DFT results

- Y4Au3Li [P4/mmm]: PBEsol average volume per atom 22.9 Å³ per atom
- Ca3Mg5Ag [P-62m]: r2SCAN imaginary part of the interband dielectric function at 3 eV 3.1, imaginary part of the interband dielectric function at 5 eV 2.8
- Sc5AgSe8 [F-43m]: r2SCAN+D3(BJ)-ATM direction-averaged hole mass m_h (harmonic mean) 0.675 m₀
- SrClI [C2/m]: DD-RSH-CAM computed VBM–CBM gap 6.81 eV
- strontium metatantalate (SrTa2O6) [P4/mmm]: PBEsol (remark: doubtful: two programs disagree under PBEsol) c-axis lattice thermal conductivity at room temperature 5.026 W/(m·K)
- Fe3Co5NiGe3 [P3m1]: r2SCAN magnetic moment 1.47 Bohr magnetons per atom
- NbCoB2 [Pnma]: r2SCAN (remark: metallic, and in good metals electrons carry most of the heat) Pugh's ductility index (B/G) 1.50, P-wave velocity V_P 8.34 km s⁻¹, transverse wave speed c_T 4.95 km s⁻¹, mean acoustic wave velocity 5.49 km s⁻¹, Debye temperature (Θ_D) 769 K, amorphous limit of the lattice thermal conductivity 2.2 W/(m·K)
- magnesium gallate (MgGa2O4) [P4122], (001)-oriented surface, top layer half a layer of Ga, then MgGaO4, from the bulk band edges: r2SCAN conduction band minimum below the vacuum level 3.07 eV
- amorphous Ge45Te16Se39: r2SCAN+rVV10 (remark: a learned potential made the glass) ρ 4.89 g/cm³
- Ba3In2(PO4)4 [P21/c], CB electrons: HSE06 + spin-orbit coupling maximum S²σ/τ at room temperature 2.9 ×10¹⁰ W/(m K² s), maximum S²σ/τ at 600 K 8.0 ×10¹⁰ W/(m K² s), maximum S²σ/τ at 900 K 15 ×10¹⁰ W/(m K² s)
- defect chalcopyrite manganese gallium selenide: HSE06 computed lowest direct bandgap 2.69 eV [measured: band gap = 2.67 eV (defective chalcopyrite, single crystal, 0 K, temperature-dependent optical absorption)]
- Ga5Sn [Cmmm]: r2SCAN L* value 96, CIE a* 0.00, b* value -1, metric chroma C*_ab 1
- magnesium orthosilicate (Mg2SiO4) [P-3m1], P on the Si site: DD-RSH-CAM (+1/-1) charge transition level above the VBM 7.57 eV, (+1/-1) charge transition level below the CBM 1.54 eV
- PbNpOsO6 [P-31c]: r2SCAN+U distance to the convex hull 104 meV/atom, mass density 8.79 g/cm³
- Bi2Cu2O2TeSe [P4mm], CB electrons: r2SCAN + spin-orbit coupling (remark: The undoped crystal's own electrons and holes change the coefficient by 10 μV/K or more up to 10¹⁹ per cm³ at 300 K, up to 10²⁰ at 600 K and up to 10²⁰ at 900 K, and the second set's often at heavier doping and lower temperature too. Those values, of which some even have their sign reversed, hang on the gap, and on giving electrons and holes the same relaxation time. r2SCAN can close a real gap. HSE06 gives these bands a gap of 0.24 eV) maximum S²σ/τ at room temperature 8.5 ×10¹⁰ W/(m K² s), maximum S²σ/τ at 600 K 29 ×10¹⁰ W/(m K² s), maximum S²σ/τ at 900 K 51 ×10¹⁰ W/(m K² s)
- MgNi2IrO6 [R3]: r2SCAN+U formation enthalpy -1.43 eV per atom
- TiNb4B6 [Cmmm]: r2SCAN formation enthalpy -0.91 eV per atom
- MnFe14Ge [Cmmm]: r2SCAN modulus of rigidity (G) 63 GPa
- Ca2Hf3C3O2 [I4/mmm]: r2SCAN K_0 174 GPa
- SrRh2Ga2 [P4/nmm]: MACE-MPA-0 (machine-learned potential) C44 32.68 GPa, Poisson's ratio (Voigt–Reuss–Hill average) 0.351, polycrystalline longitudinal sound velocity 4.002 km s⁻¹, polycrystalline shear wave velocity 1.916 km s⁻¹, Debye temperature from elastic constants 238.1 K
- Ba4In2O [P21/m]: r2SCAN density of states within about 0.4 eV of the Fermi energy 0.724 states/eV per atom
- SrAg2Te2 [P-3m1]: r2SCAN formation enthalpy -0.87 eV per atom
- Sc4ZrN5 [Immm]: LDA computed VBM–CBM gap 0.00 eV
- Nb4VGe3(100) surface [I4/mcm], slab thickness = 10.0 Å: r2SCAN ⟨d_NN⟩ 2.598 Å, geometric slab thickness excluding atomic radii 9.238 Å, smallest interatomic separation 2.507 Å
- Hg8Cd15PtSe16S8 [P1], non-spin-polarized: r2SCAN+rVV10 mass density 6.44 g/cm³, cohesive energy 2.58 eV per atom
- SrCaAu2P2 [P-3m1]: PBEsol+D3(BJ) computed VBM–CBM gap 0.00 eV
- rubidium iron molybdate (RbFeMo2O8) [P-3m1]: vdW-DF3-opt2 formation enthalpy -2.00 eV per atom
- Ba2Pt4In3Bi [P-4m2]: r2SCAN L* value 82, CIE a* 1, b* value 15, metric chroma C*_ab 15
- La2MnCu3Ge4 [P-4m2]: r2SCAN lanthanum 5d density of states at the Fermi energy per eV per lanthanum atom 0.27, lanthanum 4f density of states at the Fermi energy per eV per lanthanum atom 0.056, manganese 3d density of states at the Fermi energy per eV per manganese atom 0.18, copper 3d density of states at the Fermi energy per eV per copper atom 0.095, germanium 4s density of states at the Fermi energy per eV per germanium atom 0.026, germanium 4p density of states at the Fermi energy per eV per germanium atom 0.24
- CaZnSbBr [P-3m1], temperature: 900, bands: hse06, carriers: electrons, doping: 19: phonons at Γ and the response to a field (r2SCAN) static dielectric constant ε_s (AMSET input) 11.1, effective PO phonon energy ħω_PO 26 meV
- Hf5Si3 [P63/mcm]: r2SCAN (remark: metallic, and in good metals electrons carry most of the heat) Wiedemann–Franz electronic thermal conductivity at room temperature 20 W/(m·K), Pugh's ductility index (B/G) 1.55, P-wave velocity V_P 4.98 km s⁻¹, transverse wave speed c_T 2.93 km s⁻¹, mean acoustic wave velocity 3.25 km s⁻¹, Debye temperature (Θ_D) 367 K, amorphous limit of the lattice thermal conductivity 0.87 W/(m·K)
- LaIn2BiSe4 [P2/m]: MACE-MPA-0 (machine-learned potential) Hill-averaged shear modulus G_H 15.86 GPa, E_VRH 40.97 GPa, Poisson's ratio (Voigt–Reuss–Hill average) 0.292, polycrystalline longitudinal sound velocity 3.025 km s⁻¹, polycrystalline shear wave velocity 1.641 km s⁻¹, Debye temperature from elastic constants 172.6 K